compound & symmetry & case & theory & volume [Å³/atom] & measured \\
\hline
Cs2RaZn3F12 & R-3m, #166 & - & DFT-r2SCAN & 16.6 & - \\
BiCrO3 & Pnma, #62 & - & r²SCAN+U & 11.7 & BiCrO3 (C2/c): volume 11.79 Å³/atom (130 K, diffraction) \\
Ba4ZnN & I41/a, #88 & - & DFT-r2SCAN & 42.5 & - \\
cubic antiperovskite Ca3GeO & Pm-3m, #221 & -0.75% uniaxial strain along [001] & PET-OMat-S (machine-learned potential) & 21.2 & unstrained Ca3GeO (Pm-3m): volume 21.14 Å³/atom (diffraction) \\